Computed values

With r²SCAN with HSE06 band edges, we obtain for an O vacancy (VO) in CaO (remark: further charges may be stable) an emission width at 300 K (electron capture at charge +2) of 0.55 eV. With LDA, we obtain for MgBiO3 (R3) a calculated widest gap near the Fermi level of 0.945 eV and a calculated gap between filled and empty levels of 0.945 eV. With r2SCAN, we obtain for chalcopyrite CuAlSe2 (I-42d) (biaxially strained by -1% in the (100) plane) a volume of 21 Å³ per atom. Experimentally, unstrained CuAlSe2 (I-42d) has a volume of 21.54 Å³/atom (diffraction). With r2SCAN, we obtain for monoclinic TaMo5 (C2/m) a colour CIELAB (L*) of 81, a colour CIELAB (a*) of 2, a colour CIELAB (b*) of -1 and a colour CIELAB (C*) of 2. With r2SCAN, we obtain for rhombohedral Sc2GeSe (R-3m) a highest phonon frequency of 283 cm-1, a mean phonon frequency of 177 cm-1, a Debye temperature of the mean phonon frequency of 339 K, a widest phonon gap of 0 cm-1, a zero point energy of 32.9 meV/atom and an isochoric specific heat at 298 K of 0.387 J/(g K). Calculations on electrons in YCuZnAs2 (P3m1) with r²SCAN+SOC (remark: The undoped crystal's own electrons and holes change the coefficient by 10 μV/K or more up to 10¹⁸ per cm³ at 300 K, up to 10¹⁹ at 600 K and up to 10²⁰ at 900 K, and the second set's often at heavier doping and lower temperature too. Those values, of which some even have their sign reversed, hang on the gap, and on giving electrons and holes the same relaxation time. r2SCAN usually makes a gap too narrow. HSE06 gives these bands a gap of 0.37 eV) yield a highest power factor over relaxation time (300 K) of 22 ×10¹⁰ W/(m K² s), a highest power factor over relaxation time (600 K) of 60 ×10¹⁰ W/(m K² s) and a highest power factor over relaxation time (900 K) of 99 ×10¹⁰ W/(m K² s). Calculations on hexagonal CuRhO2 (P63/mmc) with r²SCAN+SOC (remark: The undoped crystal's own electrons and holes change the coefficient by 10 μV/K or more up to 10¹⁹ per cm³ at 900 K, and the second set's often at heavier doping and lower temperature too. Those values, of which some even have their sign reversed, hang on the gap, and on giving electrons and holes the same relaxation time. r2SCAN usually makes a gap too narrow. HSE06 gives these bands a gap of 2.25 eV) yield a undoped conductivity over relaxation time (a, 600 K) of 0.0017 ×10¹⁸ per Ω m s, a undoped conductivity over relaxation time (a, 900 K) of 0.073 ×10¹⁸ per Ω m s, a undoped conductivity over relaxation time (c, 600 K) of 0.0015 ×10¹⁸ per Ω m s and a undoped conductivity over relaxation time (c, 900 K) of 0.066 ×10¹⁸ per Ω m s. Calculations on Y2AuGe2 (C2/m) with r2SCAN yield a states at the Fermi level per eV per atom of its element (Y 4d) of 0.77, a states at the Fermi level per eV per atom of its element (Au 5d) of 0.10, a states at the Fermi level per eV per atom of its element (Ge 4s) of 0.026 and a states at the Fermi level per eV per atom of its element (Ge 4p) of 0.25.